| Crystal | Symmetry | Case | expt. | Theory | Remark | Result |
|---|---|---|---|---|---|---|
| Ba4B2ON4 | #64 | point defect C_{N} | - | r2SCAN with HSE06 band edges | - | acceptor ionization energy (0/-1) 1.70 eV; E_c − ε(0/-1) 2.30 eV |
| Sr2YWO6 | P21/c | - | - | r2SCAN+U | - | average atomic basin volume of strontium from Bader analysis 16.5 Å³; average atomic basin volume of yttrium from Bader analysis 12.0 Å³; average atomic basin volume of tungsten from Bader analysis 9.6 Å³; average atomic basin volume of oxygen from Bader analysis 14.2 Å³ |
| ordered Mg0.2Zn0.8S | #31 | ion: Mn2+ | - | a hybrid's calculation of manganese's light (HSE06 ΔSCF on r2SCAN+U's structure, scaled to measurement) | - | photon energy of Mn(II) emission 1.8 eV |
| C8H8CaO8 | #2 | holes | - | HSE06+SOC | The holes are so heavy that they may hop rather than move in bands, which the calculation assumes | thermopower at 900 K for a doping level of 1e+18 cm⁻³ 767 μV/K; thermopower at 900 K for a doping level of 1e+19 cm⁻³ 568 μV/K; thermopower at 900 K for a doping level of 1e+20 cm⁻³ 369 μV/K; thermopower at 900 K for a doping level of 1e+21 cm⁻³ 166 μV/K |
| Hf4RuAlC2 | #187 | - | - | r²SCAN | - | average volume per atom 15.8 Å³ per atom |
| Sc4CoNi2Zn | #166 | - | - | r²SCAN | - | maximum ρλ over the transport axes 37.2 ×10⁻¹⁶ Ω m² |
| chalcopyrite BeGeP2 | - | point defect H_{i} | - | r2SCAN, against HSE06's band edges | - | defect donor level below the conduction band edge 0.34 eV; acceptor level above the VBM 1.28 eV; deepest defect transition level, from the nearer of the VBM and CBM 0.34 eV; formation energy of H_i⁺ at the VBM 1.10 eV |
| beta-AgVO3 | Cm | - | AgVO3 (orthorhombic): density 5200 kg/m³, or 5.2 g/cm³ | r²SCAN | - | energy above the convex hull 0.0 meV atom⁻¹; cohesive energy E_c 5.07 eV/atom; density ρ 5.51 g/cm3 |